Simulation summary

[r2SCAN] cubic AgTa3 [Pm-3n]: lowest optical phonon at the zone centre (negative if imaginary) = 73.52 cm⁻¹, mean linear thermal expansion coefficient at 300 K = 8.123 10⁻⁶/K, mean Grüneisen parameter at 300 K = 2.035, heat capacity at constant pressure at 300 K = 101.68 J/(mol K), entropy at 298.15 K = 169.44 J/(mol K)
[r2SCAN] Cd2SrO3 [P-3m1]: lowest optical phonon at the zone centre (negative if imaginary) = 89.90 cm⁻¹, mean linear thermal expansion coefficient at 300 K = 12.41 10⁻⁶/K, thermal expansion coefficient across the c axis at 300 K = 11.40 10⁻⁶/K, thermal expansion coefficient along the c axis at 300 K = 14.44 10⁻⁶/K, mean Grüneisen parameter at 300 K = 1.827, heat capacity at constant pressure at 300 K = 135.42 J/(mol K)
[PET-OMAD-S (machine-learned potential)] Sr2Nb2O7 [C2/m]: lowest optical phonon at the zone centre (negative if imaginary) = 90.17 cm⁻¹, mean linear thermal expansion coefficient at 300 K = 3.869 10⁻⁶/K, mean Grüneisen parameter at 300 K = 0.509, heat capacity at constant pressure at 300 K = 216.7 J/(mol K), entropy at 298.15 K = 257.5 J/(mol K) [expt.: Sr2Nb2O7 (Cmc21): heat capacity 216.6 J/(mol K) (298.15 K), standard entropy 232.37 J/(mol K) (298.15 K, low-temperature heat capacity)]
[PBEsol] Y2Sc2InN5 [Immm]: lowest optical phonon at the zone centre (negative if imaginary) = 84.93 cm⁻¹, mean linear thermal expansion coefficient at 300 K = 9.757 10⁻⁶/K, mean Grüneisen parameter at 300 K = 2.029, heat capacity at constant pressure at 300 K = 207.3 J/(mol K), entropy at 298.15 K = 207.5 J/(mol K)
[r2SCAN] tetragonal BaNNbO2 [P4mm]: lowest optical phonon at the zone centre (negative if imaginary) = 135.7 cm⁻¹, mean linear thermal expansion coefficient at 300 K = 8.209 10⁻⁶/K, mean Grüneisen parameter at 300 K = 0.865, heat capacity at constant pressure at 300 K = 100.55 J/(mol K), entropy at 298.15 K = 114.00 J/(mol K)
[r2SCAN] tetragonal Sc3Zr [P4/mmm]: lowest optical phonon at the zone centre (negative if imaginary) = 99.30 cm⁻¹, mean linear thermal expansion coefficient at 300 K = 7.691 10⁻⁶/K, mean Grüneisen parameter at 300 K = 0.825, heat capacity at constant pressure at 300 K = 100.40 J/(mol K), entropy at 298.15 K = 147.08 J/(mol K)
[PET-OMAD-S (machine-learned potential)] orthorhombic CFN2Y [Cmcm]: lowest optical phonon at the zone centre (negative if imaginary) = 130.5 cm⁻¹, mean linear thermal expansion coefficient at 300 K = 10.53 10⁻⁶/K, mean Grüneisen parameter at 300 K = 1.047, heat capacity at constant pressure at 300 K = 89.50 J/(mol K), entropy at 298.15 K = 89.65 J/(mol K)
[PET-OMAD-S (machine-learned potential)] cubic AlCs2H6K [Fm-3m]: lowest optical phonon at the zone centre (negative if imaginary) = 62.54 cm⁻¹, mean linear thermal expansion coefficient at 300 K = 20.99 10⁻⁶/K, mean Grüneisen parameter at 300 K = 0.927, heat capacity at constant pressure at 300 K = 151.8 J/(mol K), entropy at 298.15 K = 206.6 J/(mol K)
[PBEsol] rhombohedral H2HfS [R3m]: lowest optical phonon at the zone centre (negative if imaginary) = 251.1 cm⁻¹, mean linear thermal expansion coefficient at 300 K = 6.103 10⁻⁶/K, thermal expansion coefficient across the c axis at 300 K = 5.927 10⁻⁶/K, thermal expansion coefficient along the c axis at 300 K = 6.455 10⁻⁶/K, mean Grüneisen parameter at 300 K = 1.147, heat capacity at constant pressure at 300 K = 54.00 J/(mol K)
[PET-OMAD-S (machine-learned potential)] rhombohedral InNaO2 [R-3m]: lowest optical phonon at the zone centre (negative if imaginary) = 142.8 cm⁻¹, mean linear thermal expansion coefficient at 300 K = 13.86 10⁻⁶/K, thermal expansion coefficient across the c axis at 300 K = 14.80 10⁻⁶/K, thermal expansion coefficient along the c axis at 300 K = 11.98 10⁻⁶/K, mean Grüneisen parameter at 300 K = 1.327, heat capacity at constant pressure at 300 K = 85.68 J/(mol K)
[PBEsol] scheelite-type BaMoO4 [I41/a]: lowest optical phonon at the zone centre (negative if imaginary) = 74.22 cm⁻¹, mean linear thermal expansion coefficient at 300 K = 12.41 10⁻⁶/K, mean Grüneisen parameter at 300 K = 1.193, heat capacity at constant pressure at 300 K = 118.20 J/(mol K), entropy at 298.15 K = 151.02 J/(mol K) [expt.: linear thermal expansion coefficient 8.53 10⁻⁶/K (powder, 298 to 1273 K, high-temperature X-ray diffraction), heat capacity 114.7 J/(mol K) (298 K), standard entropy 33 cal/(mol K) (298 K)]
[PBEsol] cubic NbTi [Fd-3m]: lowest optical phonon at the zone centre (negative if imaginary) = 107.5 cm⁻¹, mean linear thermal expansion coefficient at 300 K = 9.659 10⁻⁶/K, mean Grüneisen parameter at 300 K = 1.733, heat capacity at constant pressure at 300 K = 51.22 J/(mol K), entropy at 298.15 K = 76.88 J/(mol K)
[PBEsol] orthorhombic O4ScV [Cmcm]: lowest optical phonon at the zone centre (negative if imaginary) = 131.1 cm⁻¹, mean linear thermal expansion coefficient at 300 K = 5.048 10⁻⁶/K, mean Grüneisen parameter at 300 K = 0.522, heat capacity at constant pressure at 300 K = 110.22 J/(mol K), entropy at 298.15 K = 108.30 J/(mol K) [expt.: O4ScV (zircon, I41/amd): linear thermal expansion coefficient 12.95 10⁻⁶/K (along c, 293 to 1473 K, high-temperature XRD)]
[PBEsol] monoclinic PRuSe [P21/c]: lowest optical phonon at the zone centre (negative if imaginary) = 133.1 cm⁻¹, mean linear thermal expansion coefficient at 300 K = 5.908 10⁻⁶/K, mean Grüneisen parameter at 300 K = 1.345, heat capacity at constant pressure at 300 K = 65.88 J/(mol K), entropy at 298.15 K = 68.37 J/(mol K)
[PBEsol] MgSO4 [Cmcm], at 2.5 GPa: lowest optical phonon at the zone centre (negative if imaginary) = 146.0 cm⁻¹, mean linear thermal expansion coefficient at 300 K = 10.89 10⁻⁶/K, mean Grüneisen parameter at 300 K = 1.036, heat capacity at constant pressure at 300 K = 96.24 J/(mol K), entropy at 298.15 K = 87.60 J/(mol K) [expt.: MgSO4 (Cmcm) at ambient pressure: linear thermal expansion coefficient 12.5 10⁻⁶/K (300 K, neutron powder diffraction); MgSO4 (orthorhombic) at ambient pressure: standard entropy 91.6 J/(mol K) (298 K); MgSO4 (phase not stated) at ambient pressure: heat capacity 96.5 J/(mol K) (298 K)]
[PBEsol] Co2AlSi2 [P-3m1]: lowest optical phonon at the zone centre (negative if imaginary) = 215.2 cm⁻¹, mean linear thermal expansion coefficient at 300 K = 9.109 10⁻⁶/K, thermal expansion coefficient across the c axis at 300 K = 11.84 10⁻⁶/K, thermal expansion coefficient along the c axis at 300 K = 3.651 10⁻⁶/K, mean Grüneisen parameter at 300 K = 1.770, heat capacity at constant pressure at 300 K = 108.80 J/(mol K)